We ran r2SCAN+U on double perovskite Ca2FeOsO6 (space group P21/c) and found that its phonon contribution to the entropy (T = 50 K) is 9 J/(mol K), its phonon contribution to the entropy (T = 100 K) is 42 J/(mol K), its phonon contribution to the entropy (T = 200 K) is 124 J/(mol K), its phonon contribution to the entropy (T = 298 K) is 195 J/(mol K), its phonon contribution to the entropy (T = 600 K) is 347 J/(mol K) and its phonon contribution to the entropy (T = 1000 K) is 469 J/(mol K).
We ran DFT-LDA on γ-CuI (space group F-43m) (at 0.5 GPa) and found that its orientation-averaged linear thermal expansion coefficient αL(300 K) is 10.66 ×10⁻⁶ K⁻¹, its mode-averaged Grüneisen parameter at T = 300 K is 1.181, its heat capacity at 300 K under constant pressure is 48.88 J/(mol K) and its entropy (298.15 K) is 85.60 J/(mol K). Measurements on CuI (F-43m) at ambient pressure find a linear thermal expansion coefficient of 19.2 10⁻⁶/K, a heat capacity of 54.06 J/(mol K) (298.15 K) and a standard entropy of 96.6 J/(mol K) (298.15 K, from the low-temperature data reported by King et al.).